First-principles data

L12 Cu3Pd (space group Pm-3m, #221) by DFT (PBEsol) => volume 12 Å3/atom [experiment: volume 12.56 Å³/atom (diffraction)]
AlRbH4 (space group I41/amd, #141) by DFT (r2SCAN) => volume 17 Å3/atom
TaP2 (space group P6/mmm, #191) by PET-OMAD-S (machine-learned potential) (remark: doubtful: it relaxed to a cell whose proportions differ from the given one's by over 8%) => volume 14 Å3/atom
ScLaSiH (space group I4/mmm, #139) by DFT (r2SCAN) => volume 20 Å3/atom
Mg2SrN2 (space group P-3m1, #164) by DFT (PBEsol) => volume 14 Å3/atom
TaRuNiAl (space group P4mm) by AM05 => volume 14 Å3/atom
AgIn5Te8 (space group P-42m) by r2SCAN+rVV10 => volume 35 Å3/atom
HP2O2F3 (space group P21, #4) by r2SCAN+D4 => volume 14 Å3/atom
CdTe, ε_biax = -0.5% in the (110) plane by DFT (PBEsol) => volume 34 Å3/atom [experiment: unstrained CdTe (F-43m): volume 34.01 Å³/atom (diffraction)]
CsSnBr3 (space group R-3m) by SevenNet-0 (machine-learned potential) => volume 41 Å3/atom
bcc Li by PET-OMat-S (machine-learned potential) => volume 20 Å3/atom [experiment: volume 21.63 Å³/atom (293 K, diffraction)]
sulvanite-type TaCu3Se4 by r2SCAN+rVV10 => volume 22 Å3/atom
NbV3N4 (space group P4/mmm, #123) by PET-OMat-S (machine-learned potential) => volume 9 Å3/atom
SBr4 (space group Pmmn) by r2SCAN+rVV10 => volume 31 Å3/atom
SrRuP (space group P4/nmm) by r2SCAN+rVV10 => volume 24 Å3/atom
LiSbS2 (space group Pnma, #62) by r2SCAN+D4 => volume 22 Å3/atom
PdCo2 (space group Immm, #71) by DFT (PBEsol) => volume 12 Å3/atom
SnCuAg (space group R3m, #160) by DFT (r2SCAN) => volume 18 Å3/atom
In2ZnRbP3 (space group Ama2, #40) by DFT (r2SCAN) => volume 26 Å3/atom
Pt5P2 (space group C2/c, #15) by DFT (r2SCAN) => volume 15 Å3/atom
CsLuZnS3 (space group Cmcm) by DFT (r2SCAN) => volume 27 Å3/atom
LaSr2N2Cl (space group P-3m1, #164) by hybrid DFT (HSE06) => volume 21 Å3/atom
BaAl2 (space group Fd-3m) by r2SCAN+rVV10 => volume 25 Å3/atom
elpasolite CrNaRb2F6 by DFT (PBE) => volume 16 Å3/atom [experiment: volume 14.91 Å³/atom (diffraction)]
ZnScSb (space group F-43m, #216) by PET-OMat-S (machine-learned potential) => volume 23 Å3/atom
Nb2CuLaO7 (space group P4/mmm, #123) by DFT (r2SCAN) => volume 16 Å3/atom
AgPdMg (space group P-3m1, #164) by DFT (r2SCAN) => volume 16 Å3/atom
SnKF3 (space group Imm2, #44) by DFT (r2SCAN) => volume 19 Å3/atom [experiment: SnKF3 (P-1): volume 19.00 Å³/atom (293 K, diffraction)]
antifluorite Rb2Te by PET-OMAD-S (machine-learned potential) => volume 50 Å3/atom
ScBe5 (space group P6/mmm) by DFT (r2SCAN) => volume 10 Å3/atom
BiB3O6 (space group C2/c, #15), NSP calculation by DFT (r2SCAN) => volume 10 Å3/atom [experiment: BiB3O6 (C2): volume 11.13 Å³/atom (diffraction)]
GaN, ε_biax = -1.5% in the (0001) plane by GFN1-xTB (tight binding) => volume 13 Å3/atom [experiment: unstrained GaN (P63mc): volume 11.52 Å³/atom (diffraction)]